Calculated properties

Within self-consistent phonons (a learned potential corrected by r²SCAN, on DFT's structure as the potential relaxed it when warm), AgGaO2 [Pna21] is found to have a vibrational free energy at 300 K by SCPH in a potential corrected to r2SCAN of 10.6 meV per atom, a volume at 300 K by SCPH in a potential corrected to r2SCAN of 13.75 Å³ per atom and an anharmonicity σ at 300 K by SCPH in a potential corrected to r2SCAN of 0.25. Measurements on it find a volume of 13.59 Å³/atom (293 K, diffraction).